{"formula": "Nb2CAs MAX phase", "xc": "r2SCAN0", "characteristic Debye temperature Θ [K]": 598, "measured": "Debye temperature = 520 K (211 MAX phase, calorimetric)"}
{"formula": "LaYSeS(11-20) surface", "sg": "R3m, #160", "case": "8.0 Å thin film", "xc": "PET-OMat-S (machine-learned potential)", "specific surface energy [J m⁻²]": 0.85}
{"formula": "Sc3Sb2Te", "sg": "Immm", "xc": "PBEsol + SOC", "superconducting transition temperature for μ* = 0.10 [K]": 0.00, "superconducting transition temperature for μ* = 0.16 [K]": 0.00}
{"formula": "AgAlS2(101)/MgSiAs2(101) junction, lattice match 2", "xc": "r2SCAN+rVV10", "minimum film–substrate interatomic distance [Å]": 2.40}
{"formula": "MnNb3S6", "sg": "P6322", "xc": "r²SCAN", "remark": "metallic, and in good metals electrons carry most of the heat", "electronic thermal conductivity at 300 K from the Wiedemann–Franz law (PBEsol) [W/mK]": 8.3, "bulk/shear modulus ratio": 1.45, "longitudinal wave speed cL [km/s]": 5.53, "transverse sound velocity [km/s]": 3.31, "average sound speed v_avg [km/s]": 3.66, "characteristic Debye temperature Θ [K]": 413, "glass limit of κ_lat [W/mK]": 0.97}
{"formula": "Sc0.5La0.5VO4", "sg": "I41/amd, #141", "case": "chemically disordered alloy", "xc": "HSE", "calculated fundamental gap including spin–orbit effects [eV]": 4.25, "calculated bandgap bowing coefficient b [eV]": 0.53}
{"formula": "PdCu5", "sg": "P-62m, #189", "xc": "BLYP", "mean density of states in a window of roughly ±0.2 eV centred on EF [states/eV per atom]": 0.337}
{"formula": "CoAg3C6N6", "sg": "P-31m", "case": "neutral Ag vacancy, 32-atom cell, from the pure elements", "xc": "DFT-LDA", "remark": "doubtful: it includes the strain energy of another functional's geometry", "formation energy E_f [eV]": 2.07}
{"formula": "Ruddlesden-Popper Sr2SnO4", "sg": "I4/mmm, #139", "case": "point defect F_O, Wyckoff site 4e at 0, 0, 0.16, growth conditions giving the lowest defect formation energy", "xc": "r2SCAN with HSE06 band edges", "defect formation energy at the valence band maximum (q = +1) [eV]": -2.28, "defect formation energy at the valence band maximum (q = -1) [eV]": 5.48}
{"formula": "rhombohedral BaTiO3", "sg": "R3m", "case": "at 300 K", "xc": "r²SCAN", "median mean free path Λ of thermal energy carriers [nm]": 31, "median speed of heat-carrying phonons [km/s]": 3.5, "median relaxation time τ of the heat carriers [ps]": 8.0}
{"formula": "La4MgTi3O12", "sg": "P-1, #2", "xc": "a test of r2SCAN+U's magnetic order (no splitting calculated)", "remark": "not an altermagnet", "average altermagnetic spin splitting (HSE06) [eV]": 0.000}
{"formula": "tetragonal FeCo", "xc": "rVV10", "volume per atom [A^3/atom]": 11.6, "measured": "FeCo (Pm-3m): volume = 11.66 Å³/atom (diffraction)"}
{"formula": "Rh2Co3Ni", "sg": "C2/m, #12", "case": "uniaxial strain ε = +2% along [001]", "xc": "SevenNet-l3i5 (machine-learned potential)", "lowest zone-center optical phonon frequency (negative if imaginary) [1/cm]": 87.53}
{"formula": "BaGa4O7", "sg": "Pmn21, #31", "case": "point defect Cl_O, 4b position, fractional coordinates 0.13, 0.72, 0.86", "xc": "DD-RSH-CAM", "(+/-) thermodynamic transition level above the valence band edge [eV]": 6.10, "(+/-) thermodynamic transition level below the conduction band edge [eV]": 0.39}
{"formula": "K2AgVS4", "sg": "Fddd", "xc": "revTPSS", "ΔHf [eV per atom]": -0.94}
{"formula": "Hf4MnZn3", "sg": "P4/mmm", "xc": "r²SCAN", "volume per atom [A^3/atom]": 17.2}
{"formula": "Be4PoTe3", "sg": "Pmn21, #31", "xc": "HSE06+D3", "calculated direct gap Eg^dir [eV]": 2.65, "calculated fundamental gap including spin–orbit effects [eV]": 2.05, "mass density [g/cc]": 5.98}
{"formula": "goosecreekite (CaAl2Si6O16·5H2O)", "xc": "r2SCAN + SOC", "spin splitting of the valence band [meV]": 0.00, "magnitude of the conduction-band spin splitting [meV]": 0.00}
{"formula": "ordered MnTe1.5Se0.5", "sg": "Pm, #6", "xc": "r2SCAN+rVV10", "normalized volume derivative of the magnetic moment, (V/M)(dM/dV)": 0.49, "bulk modulus of elasticity [GPa]": 33.4}
{"formula": "La6GeAs3S2", "sg": "C2/m, #12", "xc": "r2SCAN+rVV10", "L* (CIELAB colour)": 61, "colour parameter a*": -1, "CIE b*": -3, "CIE 1976 a,b chroma": 3}
{"formula": "Pm-3m LaPb3(111) on P63/mmc CaIn2P2(0001)", "xc": "r2SCAN+rVV10 with HSE06 band edges", "remark": "this method failed a lab check: a barrier's change between two metals on one substrate", "electron injection barrier [eV]": 0.999, "hole injection barrier [eV]": 0.142}
{"formula": "Li8Mn4O11", "sg": "P1, #1", "xc": "r2SCAN+U", "separation of the two highest valence bands in the VBM spin channel [eV]": 0.07}
{"formula": "C22H25NO5S", "sg": "P1", "xc": "r2SCAN+rVV10", "Vzz at the N nucleus [×10²¹ V/m²]": -9.23, "asymmetry parameter of the electric field gradient at N": 0.29, "absolute value of the nuclear quadrupole coupling constant of nitrogen [MHz]": 4.56, "highest nuclear quadrupole resonance frequency of nitrogen [MHz]": 3.75, "Vzz at the S nucleus [×10²¹ V/m²]": 17.6, "asymmetry parameter of the electric field gradient at S": 0.89}
{"formula": "YNi2Ge2", "sg": "P4/nmm, #129", "xc": "r²SCAN", "mass density [g/cc]": 7.415, "mean nearest-neighbour distance [Å]": 2.502, "cell parameter a [Å]": 4.047, "lattice constant c [Å]": 9.616, "mean distance between the Ni site and its first-shell neighbors [Å]": 2.366}